## half-Heusler MgCuBi (space group F-43m, No. 216), (100) slab, terminated by half a layer of Cu, with MgBi beneath
r²SCAN results
perpendicular relaxation of the outermost copper atoms away from the slab's central plane: -0.60 angstrom

## sodium aurate (NaAuO2) (space group Cmcm, No. 63), +3% uniaxial strain along [010]
AM05 results
electron effective mass m*: 0.76 m0

## MnPdO4 (space group C2/m, No. 12)
r2SCAN+U+rVV10 and HSE06 results
maximum polar-mode LO frequency ωLO: 686 cm⁻¹

## CrRuP (space group Pnma), start: r²SCAN
G0W0@r2SCAN results
exchange splitting of the conduction band minimum from G0W0 on top of r2SCAN: 0.00 eV
valence band edge spin splitting (G0W0 on r2SCAN): 0.00 eV

## SnH3BCl5NSi (space group P21/m)
DFT-LDA results
orientationally averaged effective hole mass (harmonic average): 3.419 m0

## Ga6GeTe10 (space group C2, No. 5)
r2SCAN+rVV10 shifted to the HSE06 gap results
calculated excess of the optical onset over the energy gap: 0.29 eV
direct absorption onset at α = 10 μm⁻¹: 2.37 eV
direct optical absorption coefficient α at λ = 589 nm: 6.2 per μm
ideal solar cell efficiency η (thickness L = 0.5 μm, direct absorption): 23.7 %

## InBr(010) (Cmcm) with a ScAl3(100) (Pm-3m) overlayer
r2SCAN+rVV10 results
shortest nearest-neighbour distance across the interface: 2.77 angstrom
interfacial dipole shift: 0.41 eV

## C16H15FN4O (space group P-1, No. 2)
r2SCAN+rVV10 shifted to the HSE06 gap results
direct absorption onset at α = 1 μm⁻¹: 3.59 eV
calculated excess of the optical onset over the energy gap: 0.11 eV
direct absorption onset at α = 10 μm⁻¹: 3.91 eV
direct optical absorption coefficient α at λ = 589 nm: 0.00 per μm
ideal solar cell efficiency η (thickness L = 0.5 μm, direct absorption): 0.9 %

## LaRuSn (space group C2/m)
r²SCAN results
atomic volume: 24.1 A^3/atom

## KCa7Si3O12F3 (space group P31c)
HSE results
calculated lowest direct bandgap: 6.62 eV
calculated band-gap energy (incl. SOC): 6.58 eV

## BaNiCrS3 (space group Cmcm, No. 63)
r²SCAN results
Fermi-level DOS projected onto Ba 5d orbitals (per eV per Ba atom): 0.13
Fermi-level DOS projected onto Ni 3d orbitals (per eV per Ni atom): 1.03
Fermi-level DOS projected onto Cr 3d orbitals (per eV per Cr atom): 0.40
Fermi-level DOS projected onto S 3p orbitals (per eV per S atom): 0.19

## YSc2In3S6 (space group C2/m)
vdW-DF-cx results
heat of formation: -1.65 eV/atom

## BaSr3Au (space group Pm-3m)
r²SCAN results
CIELAB lightness L*: 82
a* coordinate in CIELAB color space: -5
b* coordinate in CIELAB colour space: 10
CIELAB chroma C*: 12

## PtAu2 (space group I4/mmm, No. 139)
r²SCAN results
atomic volume: 16.7 A^3/atom

## Bi2GeS4 (space group R-3m, No. 166)
r2SCAN + SOC results
remark: The undoped crystal's own electrons and holes change the coefficient by 10 μV/K or more up to 10¹⁸ per cm³ at 600 K and up to 10¹⁹ at 900 K, and the second set's often at heavier doping and lower temperature too. Those values hang on the gap, and on giving electrons and holes the same relaxation time. r2SCAN usually makes a gap too narrow. HSE06 gives these bands a gap of 0.73 eV
undoped electrical conductivity over relaxation time at 300 K: 0.00016 ×10¹⁸ per Ω m s
undoped electrical conductivity over relaxation time at 600 K: 0.059 ×10¹⁸ per Ω m s
undoped electrical conductivity over relaxation time at 900 K: 0.53 ×10¹⁸ per Ω m s

## V6O13 (space group C2/m)
GGA-PBE results
lattice parameter along the a axis: 11.926 angstrom
cell parameter along the b axis: 3.683 angstrom
c-axis length: 10.250 angstrom
lattice angle β: 100.71 degrees
lab value: a = 11.922, b = 3.68, c = 10.138 Å (on the paper's own axes)

## Y2MnSe4 (space group Fd-3m, No. 227)
r2SCAN+rVV10 results
remark: without LO-TO splitting
highest phonon wavenumber at q = 0 (without LO–TO splitting): 238 cm⁻¹

## claudetite I (arsenic trioxide), on the r2SCAN+rVV10 structure
G0W0@r2SCAN, plus r2SCAN's shift by spin-orbit coupling results
calculated lowest direct bandgap: 6.15 eV
lab value: band gap 4.0 eV (monoclinic)

## Mg2Nb2O7 (space group P-1, No. 2)
r²SCAN results
atomic volume: 12.7 A^3/atom

## C9H9BN6O3 (space group P63/m)
r2SCAN+rVV10 results
band-gap shift per unit pressure: -116 meV/GPa
calculated dE_g/d ln V: 1.76 eV
calculated slope of the minimum direct gap vs. ln(V/V0): 1.76 eV
bulk modulus under hydrostatic loading: 15.2 GPa

## Ta5Bi (space group Cmmm), on the lattice of Zr5Bi
HSE results
density of states N(E) averaged over approximately EF ± 0.2 eV: 0.814 states/eV per atom

## Ca2Co2CuO5 (space group Amm2, No. 38)
r²SCAN results
magnetization M: 0.48 μ_B/atom

## PtGaO4 (space group I41md, No. 109)
r²SCAN results
reflectivity for light of wavelength 450 nm: 21 %
reflectivity for light of wavelength 550 nm: 16 %
reflectivity for light of wavelength 633 nm: 13 %
reflectivity for light of wavelength 650 nm: 13 %

## CsCdInF6 (space group Imma, No. 74)
r2SCAN shifted to the HSE06 gap results
n (E ∥ a, λ = 589 nm): 1.47
RI at 589 nm (along b): 1.46
refractive index at 589 nm for light polarized along c: 1.47